Calculated properties

At the r2SCAN level, trigonal As₂CuMgSm (space group P3m1, #156) shows an enthalpy of formation of -1.0 eV/atom. At the r2SCANh level, monoclinic Cl₄KLiZn (space group P2, #3) shows an enthalpy of formation of -1.9 eV/atom. At the SevenNet-0 (machine-learned potential) level, tetragonal C₂TiZr (space group P4/mmm, #123) shows an enthalpy of formation of -0.8 eV/atom. At the PBEsol+D3(BJ) level, Cd2ZnGe (space group F-43m) (remark: doubtful: it includes the strain energy of another functional's geometry) shows an enthalpy of formation of 0.2 eV/atom. At the r2SCAN level, rhombohedral As₂Cd₄KPt (space group R3̄m, #166) shows an enthalpy of formation of -0.4 eV/atom. According to r2SCAN+U, tetragonal CoNi₃O₄ (space group I4/mmm, #139) has an enthalpy of formation of -1.2 eV/atom. At the rSCAN level, delta-TiH2 (space group Fm-3m) (remark: doubtful: it includes the strain energy of another functional's geometry) shows an enthalpy of formation of -0.6 eV/atom. Experimentally, it has a formation enthalpy of -144.4 kJ/mol (powder, experimental value quoted from a compilation). At the r2SCAN+rVV10 level, tetragonal CaCuSb₂ (space group P4/nmm, #129) shows an enthalpy of formation of -0.6 eV/atom. At the r2SCAN level, trigonal CuTi (space group P3m1, #156) shows an enthalpy of formation of 0.1 eV/atom. In experiments on CuTi (P4/nmm), the formation enthalpy is -22.2 kJ/mol (powder, calorimetry). According to WC, tetragonal CdSe₂Zn (space group P4̄m2, #115) has an enthalpy of formation of -0.6 eV/atom. According to PBEsol, NaY3Bi2Te2 (space group R-3m) has an enthalpy of formation of -1.1 eV/atom. At the r2SCAN level, orthorhombic AgBaO₅PdRu (space group Pmmm, #47) shows an enthalpy of formation of -1.2 eV/atom. According to r2SCAN, rhombohedral C₂TaZr (space group R3̄m, #166) has an enthalpy of formation of -0.9 eV/atom. According to r2SCAN, tetragonal As₂BaIrPt (space group I4̄m2, #119) has an enthalpy of formation of -0.7 eV/atom. At the PBEsol level, AuPd2In (space group P3m1) shows an enthalpy of formation of -0.1 eV/atom. At the r2SCAN+U+rVV10 level, rhombohedral Al₃CrH₄O₈ (space group R3m, #160) shows an enthalpy of formation of -2.4 eV/atom. At the r2SCAN level, tetragonal Ir₃PdTa₄ (space group P4/mmm, #123) shows an enthalpy of formation of -0.6 eV/atom. At the r2SCAN level, La4Gd2O9 (space group C2/m) shows an enthalpy of formation of -3.7 eV/atom. At the r2SCAN+rVV10 level, tetragonal Al₂BCaRu₂ (space group P4/mmm, #123) shows an enthalpy of formation of -0.5 eV/atom. At the r2SCAN level, orthorhombic CeIrSi (space group Pnma, #62) shows an enthalpy of formation of -1.0 eV/atom. According to r2SCAN, trigonal BiLuO₈P₂ (space group P3₂21, #154) has an enthalpy of formation of -2.6 eV/atom. At the LDA level, cubic barium aluminum tantalate (Ba₂AlTaO₆) (space group Fm3̄m, #225) shows an enthalpy of formation of -3.6 eV/atom. At the r2SCAN+rVV10 level, NaCdAs (space group Pnma) shows an enthalpy of formation of -0.5 eV/atom. At the PBE level, orthorhombic BFeRe (space group Pnma, #62) shows an enthalpy of formation of -0.3 eV/atom. According to r2SCAN, monoclinic Fe₂K₃S₆Zn₂ (space group C2/m, #12) has an enthalpy of formation of -1.0 eV/atom. According to r2SCAN, cubic MgSr (space group Pm3̄m, #221) has an enthalpy of formation of 0.0 eV/atom. At the PBEsol level, A15 IrV₃ shows an enthalpy of formation of -0.5 eV/atom. At the r2SCAN level, tetragonal CsH₄Pd₂ (space group P4/mmm, #123) shows an enthalpy of formation of -0.1 eV/atom. According to r2SCAN, tetragonal CaLi₂O₄Pb (space group I4̄2m, #121) (remark: doubtful: it includes the strain energy of another functional's geometry) has an enthalpy of formation of -2.0 eV/atom. At the r2SCAN level, orthorhombic AlCuTb (space group Imma, #74) shows an enthalpy of formation of -0.4 eV/atom. According to PBE, rhombohedral Al₃GePt₃Rh (space group R3, #146) has an enthalpy of formation of -0.8 eV/atom. According to r2SCAN, orthorhombic Si₆Ti₂W (space group C222, #21) has an enthalpy of formation of -0.5 eV/atom.